First-principles data

PET-OMat-S (machine-learned potential) gives InB3P4 [P-4m2] a lowest optical phonon frequency at Γ (imaginary shown as negative) of 84.67 cm⁻¹.
r2SCAN gives Al$_{4}$CS$_{4}$ [Cmc2$_{1}$] an E$_{form}$ of -0.9 eV per atom.
PBEsol predicts that Pd$_{4}$CdAl$_{3}$ [Im-3m] has an average volume per atom of 15 Å3/atom.
r2SCAN+rVV10 predicts that La6ThIn [Fm-3m] has a density of 7.47 g/cm3, a signed distance to the hull of all other phases (positive above) of 57 meV/atom, an energy of cohesion of 4.44 eV per atom and a DOS(E$_{F}$) of 1.09 per eV per atom.
LDA predicts that Be5Pt [F-43m] has a shear modulus (VRH average) of 175.9 GPa, an aggregate Young's modulus Y (VRH) of 400.3 GPa, an elastic modulus C$_{11}$ of 429.5 GPa, an elastic modulus C$_{12}$ of 61.59 GPa and an elastic modulus C$_{44}$ of 170.8 GPa.
HSE06 predicts that Cs$_{2}$Zn$_{3}$S$_{4}$ [P2/c] has an E$_{form}$ of -1.1 eV per atom.
HSE06 gives Ca$_{2}$OsH$_{6}$ [Fm-3m] a theoretical smallest direct band-gap energy E$_{g}$,dir of 4.00 eV.
r2SCAN predicts that ScNbPt$_{2}$Sn$_{2}$ [I-42d] has a density of 10.19 g/cm3, a signed distance to the hull of all other phases (positive above) of -112 meV/atom and an energy of cohesion of 5.68 eV per atom.
r2SCAN predicts that La2Nb2As2O3 [I4/mmm] has a G of 56.2 GPa and a Young's modulus E of 142 GPa.
PBEsol predicts that RuAgCu2 [P4/mmm] has a lowest optical phonon frequency at Γ (imaginary shown as negative) of -42.32 cm⁻¹.
r2SCAN+rVV10 predicts that KMgBi [P4/nmm] has a magnetic moment per atom of 0.0 μB/atom.
r2SCAN predicts that UWO$_{6}$ [C2/c] has a density of 6.89 g/cm3, a signed distance to the hull of all other phases (positive above) of 24 meV/atom and an energy of cohesion of 6.56 eV per atom.
r2SCAN+rVV10 predicts that Li$_{5}$Sn$_{6}$ [Immm] has an E$_{form}$ of -0.3 eV per atom.
HSE06 predicts that Cs$_{2}$NaAcI$_{6}$ [P2$_{1}$/c] has a theoretical smallest direct band-gap energy E$_{g}$,dir of 4.55 eV.
r2SCAN gives Rb2Ag2F13 [C2] a maximum local magnetic moment of 0.79 μB, a J$_{s}$ of 0.04 T and an energy change from FM to the most stable non-FM ordering of 0.0 meV per magnetic atom.
r2SCAN predicts that rock-salt TiC [Fm-3m] has an electronic density of states near the Fermi level (within about 0.4 eV) of 0.140 states/eV per atom.
r2SCAN+rVV10 gives SrCaGe [Pnma] an E$_{form}$ of -0.7 eV per atom.
r2SCAN+rVV10 predicts that Bi2Te5O13 [P-1] has a lowest optical phonon frequency at Γ of 43 cm⁻¹, a highest Γ-point phonon frequency including LO–TO splitting of 805 cm⁻¹ and a lowest principal value of static ε$_{r}$ of 15.34.
PBEsol predicts that PbF$_{3}$ [R-3] has an average volume per atom of 21 Å3/atom.
LDA predicts that diamond cubic silicon has an average ε$_{∞}$ of 13.37, a n$_{∞}$ (orientational average) of 3.657 and a Δn (n$_{e}$ − n$_{o}$) of 0.000. In the lab, it shows an electronic permittivity of 12 and a refractive index of 3.5 (mid-infrared).
HSE06 gives Ca$_{3}$FeO$_{4}$ [R-3m] a theoretical smallest direct band-gap energy E$_{g}$,dir of 3.49 eV and a density of 3.92 g/cm3.
r2SCAN predicts that half-Heusler TiNiSb has an electronic density of states near the Fermi level (within about 0.2 eV) of 0.992 states/eV per atom and an average electron speed at the Fermi level of 2.664 10⁵ m/s.
r2SCAN gives CeAl$_{2}$Si$_{2}$ [P-3m1] a density of 3.92 g/cm3, a signed distance to the hull of all other phases (positive above) of -1 meV/atom and an energy of cohesion of 4.52 eV per atom.
r2SCAN+rVV10 gives SrCuSbF [P4/nmm] an E$_{form}$ of -1.9 eV per atom.
PBE gives carbon [Fd-3m] (at 12 GPa) a Voigt-Reuss-Hill Poisson ratio ν$_{VRH}$ of 0.086, a polycrystalline longitudinal sound velocity of 18.29 km/s, an aggregate shear-wave velocity V$_{S}$ of 12.31 km/s and a Debye temperature Θ$_{D}$ from the average sound velocity of 2260 K. In experiments on C (diamond, Fd-3m) at ambient pressure, the Poisson's ratio is 0.07 (298 K), the longitudinal speed of sound is 18000 m/s (average value), the transverse speed of sound is 12.8 km/s and the Debye temperature is 2230 K (limit as T approaches 0 K).
PBEsol gives RuTi$_{2}$C$_{2}$N [P-3m1] a density of 6.749 g/cm3, an average distance from each atom to its closest neighbor of 2.120 Å, a unit-cell edge length a of 3.079 Å, a c of 7.038 Å and an average nearest-neighbor distance at the 6-coordinate Ru site of 2.110 Å.
r2SCAN predicts that K$_{2}$GdAlTe$_{4}$ [I-42m] has an E$_{form}$ of -1.2 eV per atom.
PET-OMAD-S (machine-learned potential) gives SnSi3 [I-42d] an average volume per atom of 18 Å3/atom.
PBE predicts that Zn$_{2}$SiS$_{4}$ [I-4] has a density of 3.30 g/cm3 and an energy of cohesion of 3.44 eV per atom.
r2SCAN gives Li2Au4S3 [I-42m] a density of 8.13 g/cm3, a signed distance to the hull of all other phases (positive above) of 8 meV/atom and an energy of cohesion of 3.44 eV per atom.
PBEsol gives strontium monosilicide [Cmcm] (on the lattice of CaSi) an electronic density of states near the Fermi level (within about 0.2 eV) of 0.364 states/eV per atom.
r2SCAN predicts that Mn$_{3}$FeBeB$_{3}$ [Pm] has an average volume per atom of 9 Å3/atom.